When Cs2AgBiBr6 (Fm-3m) is measured, the band gap is 2.02 eV. When Cs2AgBiBr6 (Fm-3m) is measured, the smallest direct gap is 2.5 eV (film, optical absorption). HSEsol predicts that cubic CABB has a computed E_g^dir of 3.14 eV, a computed band gap with SOC of 1.68 eV, a ρ of 5.02 g/cc and a formation energy ΔE_cp relative to the most competing phases of -6 meV per atom.

HSE predicts that BiCs₂K (P6₃/mmc) has a computed E_g^dir of 0.62 eV.

In the lab, AgGaTe2 (I-42d) shows a band gap of 1.32 eV (chalcopyrite, 298 K, direct) and a density of 6.05 g/cm³ (chalcopyrite, X-ray). HSE06+D3 predicts that AgGaTe₂ (silver gallium telluride) (I-42d) has a computed E_g^dir of 1.38 eV, a ρ of 6.14 g/cc and a formation energy ΔE_cp relative to the most competing phases of -20 meV per atom.

HSE gives LiSbF6 (R-3) a computed E_g^dir of 7.76 eV.

HSE gives I₄Ir₂Te (Cm) a computed E_g^dir of 1.87 eV.

r²SCAN+rVV10 predicts that Ba₂N₃V (P-1) has a computed E_g^dir of 1.70 eV.

HSE predicts that ZnCrO₄ (zinc chromate) (Cmcm) has a computed E_g^dir of 3.34 eV.

r²SCAN+rVV10 predicts that Cd2P3Cl (C2/c) has a computed E_g^dir of 1.89 eV.

HSE gives CeF₆K₂ (P-62m) a computed E_g^dir of 4.47 eV.

HSE gives Cl₇Ge₂I (R3m) a computed E_g^dir of 4.16 eV.

r²SCAN gives KFeS₂ (potassium dithioferrate) (C2/c) a computed E_g^dir of 1.45 eV.

r²SCAN+rVV10 predicts that BeF₇NaSn (P2₁/c) has a computed E_g^dir of 5.56 eV.

HSE gives AsBrSe (P2₁/m) a computed E_g^dir of 1.68 eV.

HSE gives Cs₂GaO₆Re (P-1) a computed E_g^dir of 4.08 eV.

Experimentally, WO3 (monoclinic, P21/c) has a band gap of 2.8 eV. HSE gives WO₃ (tungsten(VI) oxide) (P2₁/c) a computed E_g^dir of 3.09 eV.

r²SCAN+D4 gives BrISi₂ (P3m1) a computed E_g^dir of 0.99 eV.

HSE predicts that YbCl₂ (ytterbium(II) chloride) (Pbca) has a computed E_g^dir of 3.53 eV and a computed band gap with SOC of 2.91 eV.

HSE gives RhAs₃ (rhodium triarsenide) (Im-3) a computed E_g^dir of 0.10 eV.

HSE gives KScSe₂ (R-3m) a computed E_g^dir of 3.11 eV.

HSE06+D3 predicts that UO2(SeO4) (P21/c) has a computed E_g^dir of 4.59 eV, a ρ of 5.69 g/cc and a formation energy ΔE_cp relative to the most competing phases of 1 meV per atom.

Measurements on TaON (P21/c) find a smallest direct gap of 2.67 eV (powder, optical). HSE gives β-tantalum oxynitride (P2₁/c) a computed E_g^dir of 3.36 eV.

GGA-PBE predicts that Ca2NI (R-3m) has a computed E_g^dir of 2.42 eV.

HSE predicts that DyRbSe₄ (P4/nbm) (remark: 4f levels left out) has a computed E_g^dir of 2.07 eV.

HSE gives RbBiF₆ (rubidium hexafluorobismuthate) (R-3) a computed E_g^dir of 5.43 eV.

HSE predicts that Be₁₂C₃N₄ (R3) has a computed E_g^dir of 3.45 eV.

HSE gives CsNaSe (P4/nmm) a computed E_g^dir of 3.23 eV.

HSE gives AgPd2Br5 (C2/c) a computed E_g^dir of 1.70 eV.

HSE predicts that RbSn (P4₂/nnm) has a computed E_g^dir of 0.98 eV.

r²SCAN+rVV10 gives Sr(ClO₂)₂ (strontium chlorite) (Ccce) a computed E_g^dir of 2.71 eV.

HSE gives AsBr₂H (P2₁) a computed E_g^dir of 3.58 eV.

r²SCAN predicts that NaLiSiH6 (P-31c) has a computed E_g^dir of 3.01 eV.

HSE predicts that Bi₂O₅Pb₂ (C2/m) has a computed E_g^dir of 2.69 eV.